{"formula": "C3H3O2N2 (Cc, 80 atoms per cell, 90 K, diffraction)", "source": "experimental", "unit cell volume": "746.2 Å³, or 9.33 Å³ per atom"}
{"formula": "Li3Ga2 (R-3m, hexagonal axes, Z = 3, diffraction)", "source": "experimental", "unit cell volume": "229.5 Å³, or 15.30 Å³ per atom"}
{"formula": "In2Se3 (α, P63mc, Z = 2, 298 K)", "source": "experimental", "unit cell volume": "269.9 Å³, or 26.99 Å³ per atom"}
{"formula": "ScAlCu2 (Fm-3m, Z = 4)", "source": "experimental", "unit cell volume": "238.2 Å³, or 14.89 Å³ per atom"}
{"formula": "K2CoH4Se2O10 (P-1, 19 atoms per cell, diffraction)", "source": "experimental", "unit cell volume": "237.9 Å³, or 12.52 Å³ per atom"}
{"formula": "LiOH (tetragonal, P4/nmm, Z = 2, single crystal, single-crystal neutron diffraction)", "source": "experimental", "unit cell volume": "54.59 Å³, or 9.10 Å³ per atom"}
{"formula": "MgNH (P6/m, Z = 12, neutron diffraction)", "source": "experimental", "unit cell volume": "427.5 Å³, or 11.87 Å³ per atom"}
{"formula": "K5Li2PrF10 (Pnma, 72 atoms per cell, 295 K, diffraction)", "source": "experimental", "unit cell volume": "1114 Å³, or 15.47 Å³ per atom"}
{"formula": "KFe3H6Se2O14 (R-3m, hexagonal axes, Z = 3, 183 K, diffraction)", "source": "experimental", "unit cell volume": "827.6 Å³, or 10.61 Å³ per atom"}
{"formula": "Ba3NaIr2O9 (6H hexagonal perovskite, P63/mmc, Z = 2, 300 K, synchrotron powder XRD)", "source": "experimental", "unit cell volume": "435.2 Å³, or 14.51 Å³ per atom"}
{"formula": "CaPd2Si2 (I4/mmm, 10 atoms per cell)", "source": "experimental", "unit cell volume": "174 Å³, or 17.40 Å³ per atom"}
{"formula": "SmPo (Fm-3m, Z = 4, diffraction)", "source": "experimental", "unit cell volume": "304 Å³, or 38.00 Å³ per atom"}
{"formula": "CuSbMo2O8 (C2/c, Z = 4, diffraction)", "source": "experimental", "unit cell volume": "586.3 Å³, or 12.21 Å³ per atom"}
{"formula": "Ba2ZnWO6 (Fm-3m, Z = 4, powder XRD)", "source": "experimental", "unit cell volume": "535.1 Å³, or 13.38 Å³ per atom"}
{"formula": "Fe13Ge3 (Pm-3m, Z = 1)", "source": "experimental", "unit cell volume": "191.4 Å³, or 11.96 Å³ per atom"}
{"formula": "LaGa2 (AlB2 type (C32), P6/mmm, Z = 1)", "source": "experimental", "unit cell volume": "71.61 Å³, or 23.87 Å³ per atom"}